{"compound": "ZnNiFe4O8", "space_group": "R3m", "method": "r2SCAN+U shifted to the HSE06 gap", "ordinary refractive index at 589 nm": 2.31, "refractive index along the c axis at 589 nm": 2.24}
{"compound": "NdFeO3 (neodymium orthoferrite)", "space_group": "Pnma", "method": "r2SCAN", "incompressibility [GPa]": 184}
{"compound": "Tl3Zn2NiF9", "space_group": "P-3m1", "method": "r2SCAN+U", "m* of holes parallel to the (001) plane [m0]": 1.9, "effective mass of holes in the c direction [m0]": 2.0}
{"compound": "Ti5NbC5", "space_group": "C2/m", "method": "r2SCAN+DMFT at 600 K with a fixed double counting", "spectral weight on magnetic ions normalised to the total at the poorer edge of the DMFT energy gap, assigned 0 if there is no gap or a broad band sets it [%]": 0.00}
{"compound": "SrPdAuSi2", "space_group": "I-4m2", "system": "uniaxial strain ∥ [110]: +2.4%", "method": "MACE-MPA-0 (machine-learned potential)", "frequency of the lowest Γ-point optical mode (negative values denote imaginary frequencies) [cm⁻¹]": 46.93}
{"compound": "Y2Mg3Au4", "space_group": "P-3m1", "method": "r2SCAN", "remark": "metallic, and in good metals electrons carry most of the heat", "B/G ratio": 3.95, "v_l [km/s]": 3.35, "transverse sound velocity [km/s]": 1.46, "Debye-averaged speed of sound [km/s]": 1.65, "Debye characteristic temperature [K]": 178, "minimum phonon thermal conductivity [W/(m·K)]": 0.46}
{"compound": "TaRhIrZn", "space_group": "I-4m2", "method": "r2SCAN", "incompressibility [GPa]": 256}
{"compound": "MgNbNi4", "space_group": "F-43m", "method": "r2SCAN", "unscreened Drude ħω_p [eV]": 3.18, "lowest plasmon energy [eV]": 13.13, "α_s (opaque sample) [%]": 35, "daylight transmission at 10 nm thickness [%]": 16, "mean imaginary part of the interband dielectric function from 800 to 2500 nm": 61}
{"compound": "Ca6SnO8", "space_group": "Fm-3m", "system": "point defect H_{i}", "method": "HSE06", "E(+/-) - E_VBM [eV]": 4.04, "E_CBM - E(+/-) [eV]": 0.87}
{"compound": "Pt4Cu5Al", "space_group": "P-1", "method": "r2SCAN", "elastic modulus c45 [GPa]": -0.1, "elastic modulus c46 [GPa]": 19.5, "elastic modulus c56 [GPa]": 20.4}
{"compound": "GaAlN2", "space_group": "R-3m", "system": "uniaxial strain ∥ [11-20]: +0.8%", "method": "r2SCAN", "frequency of the lowest Γ-point optical mode (negative values denote imaginary frequencies) [cm⁻¹]": 187.1, "κ_l,avg (300 K) [W/(m·K)]": 19.13, "basal-plane (⊥ c) lattice thermal conductivity at T = 300 K [W/(m·K)]": 18.94, "lattice contribution to the c-axis thermal conductivity at 300 K [W/(m·K)]": 19.50, "orientation-averaged phonon thermal conductivity at 300 K for isotopically pure material [W/(m·K)]": 19.27}
{"compound": "CuTi2(PO4)3", "space_group": "R-3c", "method": "r2SCAN", "energy above the ground-state hull [meV per atom]": 13, "cohesion energy [eV per atom]": 5.75, "ρ [g/cm³]": 3.33}
{"compound": "LiRhPdZn", "space_group": "F-43m", "method": "optB88-vdW", "ΔH_f [eV per atom]": -0.40}
{"compound": "Cu3GaAl2Se6(001) surface", "space_group": "C2", "system": "CuAlSe2-terminated, with CuAlSe2 and CuAlSe2 beneath, from the bulk band edges", "method": "r2SCAN", "E_vac − E_VBM [eV]": 5.26}
{"compound": "Cd8SeTe7", "space_group": "P-4m2", "method": "Stillinger-Weber (force field)", "frequency of the lowest Γ-point optical mode (negative values denote imaginary frequencies) [cm⁻¹]": 53.95}
{"compound": "TiPdAu6", "space_group": "C2/m", "system": "-2% uniaxial strain along [100]", "method": "r2SCAN", "longest Ti–neighbour distance in the first coordination sphere [angstrom]": 2.923, "mean transverse normal strain [%]": 0.899}
{"compound": "MgMnCo4", "space_group": "F-43m", "method": "r2SCAN", "incompressibility [GPa]": 144}
{"compound": "Ag5V12O32", "space_group": "Cm", "method": "r2SCAN+U", "Ag 4d projected DOS at the Fermi level (states/eV per Ag atom)": 0.004, "V 3d projected DOS at the Fermi level (states/eV per V atom)": 0.21, "O 2p projected DOS at the Fermi level (states/eV per O atom)": 0.010}
{"compound": "ZrNbC2", "space_group": "P4/mmm", "method": "r2SCAN", "⟨V_Bader⟩(Zr) [Å^3]": 10.8, "⟨V_Bader⟩(Nb) [Å^3]": 11.6, "⟨V_Bader⟩(C) [Å^3]": 13.0}
{"compound": "beta-magnesium molybdate", "space_group": "C2/m", "system": "uniaxial strain ∥ [100]: +3%", "experiment": "unstrained MgMoO4 (C2/m): refractive index 1.84 (powder, at 589 nm, greatest principal value, grain immersion in white light)", "method": "HSE06+BSE", "binding energy of the lowest Q = 0 exciton [eV]": 2.333, "refractive index n at 589 nm with electron-hole interaction": 1.919}
{"compound": "BaSe (barium selenide)", "space_group": "R3m", "method": "r2SCAN", "frequency of the lowest Γ-point optical mode (negative values denote imaginary frequencies) [cm⁻¹]": 65.43, "κ_l,avg (300 K) [W/(m·K)]": 3.540, "basal-plane (⊥ c) lattice thermal conductivity at T = 300 K [W/(m·K)]": 3.608, "lattice contribution to the c-axis thermal conductivity at 300 K [W/(m·K)]": 3.405, "orientation-averaged phonon thermal conductivity at 300 K for isotopically pure material [W/(m·K)]": 3.592}
{"compound": "SrLaTa2O3N3", "space_group": "P1", "system": "hole carriers", "method": "r2SCAN + SOC", "300 K Seebeck coefficient when doped to 1e+18 carriers per cubic centimeter [μV/K]": 638, "300 K Seebeck coefficient when doped to 1e+19 carriers per cubic centimeter [μV/K]": 440, "300 K Seebeck coefficient when doped to 1e+20 carriers per cubic centimeter [μV/K]": 245, "300 K Seebeck coefficient when doped to 1e+21 carriers per cubic centimeter [μV/K]": 75}
{"compound": "CaPt2InSi", "space_group": "P4/nmm", "method": "r2SCAN", "unscreened Drude ħω_p [eV]": 5.10, "minimum unscreened plasma energy over polarizations [eV]": 4.22, "lowest plasmon energy [eV]": 14.14, "−ε′/ε″ (633 nm)": 0.74, "α_s (opaque sample) [%]": 33, "daylight transmission at 10 nm thickness [%]": 38}
{"compound": "BaPbBr", "space_group": "R-3m", "system": "at the lattice parameters of BaPbI", "method": "HSE06+D3(BJ)", "theoretical band gap [eV]": 0.00}
{"compound": "LaAg5F8", "space_group": "I-4m2", "method": "r2SCAN", "remark": "signs depend on the cell's orientation", "13 component of the linear electro-optic tensor r [pm/V]": 0.47, "51 component of the linear electro-optic tensor r [pm/V]": 0.28}
{"compound": "Cu2MoO4", "space_group": "P-1", "system": "no spin", "method": "r2SCAN", "ρ [g/cm³]": 5.19, "cohesion energy [eV per atom]": 4.92}
{"compound": "NaScPb2O6", "space_group": "R3", "system": "+1% (10-10) biaxial strain", "method": "HSE06", "theoretical E_g^dir [eV]": 1.945}
{"compound": "Y8NiAl3", "space_group": "P6_3mc", "method": "r2SCAN", "ΔH_f [eV per atom]": -0.33}
{"compound": "CuPtS4", "space_group": "C2/c", "method": "r2SCAN+rVV10", "incompressibility [GPa]": 30}
{"compound": "BaCu2P4", "space_group": "Fddd", "system": "on the lattice of BaAu2P4", "method": "HSE06", "frequency of the lowest Γ-point optical mode (negative values denote imaginary frequencies) [cm⁻¹]": -27.53}
{"compound": "La2AgIn8", "space_group": "P4/mmm", "system": "point defect S_{i}", "method": "r2SCAN", "remark": "with one In atom pushed out of its site", "effective volume of one added sulfur atom [Å^3]": 17.9}
{"compound": "K2CaCd2Te4", "space_group": "C2/m", "method": "SOGGA11", "average electron effective mass [m0]": 0.33}